Computed values

Within r²SCAN+U, olivine FeMnO4Si (T/K = 600) is found to have a frequency at which the normalised accumulated lattice thermal conductivity for 100 nm crystallites reaches 50% of 84 cm^-1 and a frequency at which the normalised accumulated lattice thermal conductivity for 100 nm crystallites reaches 90% of 411 cm^-1. monoclinic Ag5Ca4Cu2 (P2/m, monoclinic) was studied in DFT-r2SCAN, where its interband ε2 at 3 eV equals 4.3 and its interband ε2 at 5 eV equals 3.1. monoclinic CdCu2S3SiTe (Cm, monoclinic) was studied in DFT-r2SCAN, where its hole eff. mass (b direction) equals 0.44 m_e, its hole effective mass at 18 degrees from the direction perpendicular to the bc plane equals 1.3 m_e and its hole effective mass mh* at 18° from [001] equals 4.2 m_e. Within r²SCAN+rVV10, monoclinic Ba2Cu2Se5U (C2/m, monoclinic) is found to have a magnetic moment on the uranium atom of 2.03 μB. orthorhombic Fe2Ir (Cmcm, orthorhombic) was studied in DFT-r2SCAN (remark: metallic, and in good metals electrons carry most of the heat), where its electronic contribution to the thermal conductivity (WF law, PBEsol, 300 K) equals 39 W/(m·K), its ratio of bulk to shear moduli (K/G) equals 2.14, its longitudinal acoustic velocity equals 5.28 km s⁻¹, its sound velocity vT (shear mode) equals 2.83 km s⁻¹, its mean sound velocity vm equals 3.16 km s⁻¹, its ΘD equals 400 K and its κ_min equals 1.1 W/(m·K). Experimentally, Bi2Se3 (R-3m) has a bulk modulus of 32.9 GPa (powder, equation-of-state fit). Within r²SCAN+rVV10, rhombohedral bismuth selenide is found to have a linear pressure coefficient of Eg of -136 meV/GPa, a calculated derivative of the band gap with respect to ln V of 4.19 eV, a calculated direct-gap volume deformation potential aV of 4.19 eV and a modulus of hydrostatic compression of 30.9 GPa. orthorhombic Mo2O8RbSm (Pbcn, orthorhombic) was studied in DFT-r2SCAN, where its effective hole mass along the crystallographic c axis equals 2.3 m_e and its effective hole mass parallel to a equals 3.7 m_e. Measurements on CuNdO2 (R-3m) find an optical gap of 3.14 eV (powder). delafossite-type CuNdO2 was studied in DFT-HSE06 (remark: 4f levels left out), where its calculated direct band gap equals 3.84 eV. Within r²SCAN with HSE06 band edges, an yttrium monovacancy in monoclinic N6Sc5Y (C2/m, monoclinic) (Δμ at the growth limit of lowest defect ΔHf) is found to have a ΔHf (EF = E_VBM + Eg/2) of 5.33 eV. Within DFT-r2SCAN, orthorhombic Al5BaPdRh (Imm2, orthorhombic) is found to have an EFG Vzz (Ba) of 10.2 ×10²¹ V/m², an EFG asymmetry (Ba) of 0.46, a magnitude of CQ(Ba) of 58.4 MHz, a maximum barium nuclear quadrupole resonance (NQR) frequency of 30.2 MHz, an EFG Vzz (Rh) of 1.67 ×10²¹ V/m² and an EFG asymmetry (Rh) of 0.52. tetragonal FeRh2Si (P4/mmm, tetragonal) was studied in DFT-r2SCAN, where its EFG Vzz (Rh) equals 0.70 ×10²¹ V/m², its EFG asymmetry (Rh) equals 0.00, its EFG Vzz (Fe) equals 3.17 ×10²¹ V/m², its EFG asymmetry (Fe) equals 0.00, its EFG Vzz (Si) equals -1.96 ×10²¹ V/m² and its EFG asymmetry (Si) equals 0.00. monoclinic Ag3F18Sb2 (P21/c, monoclinic) was studied in r²SCAN+rVV10, where its average volume per atom equals 13.5 Å³ per atom. Within DFT-r2SCAN, the (013) surface of MnPd2 (Pnma) is found to have an E_ads of CO (r2SCAN) of -1.92 eV. Within DFT-r2SCAN, ScPdZn (I4mm) is found to have a formation enthalpy of -0.71 eV/atom. Within r²SCAN+U, 2H-silver cobalt oxide (T/K = 600) is found to have a median mean free path of heat-carrying phonons of 38 nm, a median phonon group velocity (heat-carrying modes) of 4.6 km s⁻¹ and a thermal-conductivity-weighted median phonon lifetime of 7.2 ps. hexagonal CaGa2 (P63/mmc, hexagonal) was studied in r²SCAN+SOC (remark: The undoped crystal's own electrons and holes change the coefficient by 10 μV/K or more up to 10²⁰ per cm³ at 300 K, up to 10²⁰ at 600 K and up to 10²¹ at 900 K, and the second set's often at heavier doping and lower temperature too. Those values, of which some even have their sign reversed, hang on the overlap, and on giving electrons and holes the same relaxation time. r2SCAN can close a real gap. HSE06 gives these bands no gap), where its thermopower of the undoped material at 300 K assuming DOS-proportional scattering equals 3 μV/K, its thermopower of the undoped material at 600 K assuming DOS-proportional scattering equals 6 μV/K and its thermopower of the undoped material at 900 K assuming DOS-proportional scattering equals 7 μV/K. Within DFT-r2SCAN, monoclinic Al3C3Nb2Sc4 (C2/c, monoclinic) is found to have an unscreened plasma frequency of 2.79 eV, a root-mean-square Fermi velocity of 3.11 ×10⁵ m/s, a ρ0λ product of 20.9 ×10⁻¹⁶ Ω m², a minimum unscreened plasma frequency of 1.51 eV, a largest principal value of ωp of 3.36 eV and a ρ × λ (best axis) of 14.7 ×10⁻¹⁶ Ω m². tetragonal Pd2Ti3Zn (P4mm, tetragonal) was studied in DFT-r2SCAN, where its (ρλ)_max (worst transport axis) equals 21.2 ×10⁻¹⁶ Ω m² and its current spin polarization equals -14 %. Within DFT-r2SCAN, SrPd3P (P4mm) is found to have an unscreened plasma frequency of 3.74 eV, a root-mean-square Fermi velocity of 5.31 ×10⁵ m/s, a ρ0λ product of 19.7 ×10⁻¹⁶ Ω m², a minimum unscreened plasma frequency of 3.73 eV, a largest principal value of ωp of 3.76 eV and a ρ × λ (best axis) of 19.4 ×10⁻¹⁶ Ω m². NbW3 (P4/mmm) was studied in DFT-PBEsol, where its Debye temperature derived from elastic moduli equals 368.3 K. Within r²SCAN+U, triclinic FeO6TeZn2 (P1, triclinic) is found to have a per-atom electron population of the occupied Te(5p) states of 1.2, an occupied Te 5p band centre relative to the VBM of -7.18 eV, a per-atom electron population of the occupied O(2p) states of 5.2 and an occupied O 2p band centre relative to the VBM of -4.32 eV. Within DFT-r2SCAN, a fluorine-for-nitrogen substitution in cubic Ga2NV3 (P4132, cubic) (1 of 4 replaced) is found to have a DOS within ~0.4 eV of EF of 0.638 states/eV per atom. Ag4Mo5O17 (P-1) was studied in r²SCAN shifted to the HSE06 gap, where its lowest photon energy with direct absorption coefficient α_dir ≥ 1 μm⁻¹ equals 2.95 eV, its calculated energy difference ΔE (absorption onset minus band gap) equals 0.18 eV, its lowest photon energy with direct absorption coefficient α_dir ≥ 10 μm⁻¹ equals 3.36 eV, its 589 nm absorption coefficient due to k-conserving transitions equals 0.00 per μm and its ideal PCE at 0.5 μm absorber thickness (direct transitions only) equals 5.2 %. Within r²SCAN with HSE06 band edges, a phosphorus-for-nitrogen substitution in zinc-blende gallium nitride (F-43m, cubic) is found to have a number of unpaired electrons in the +1 charge state of 1 and a number of unpaired electrons in the 0 charge state of 0.00.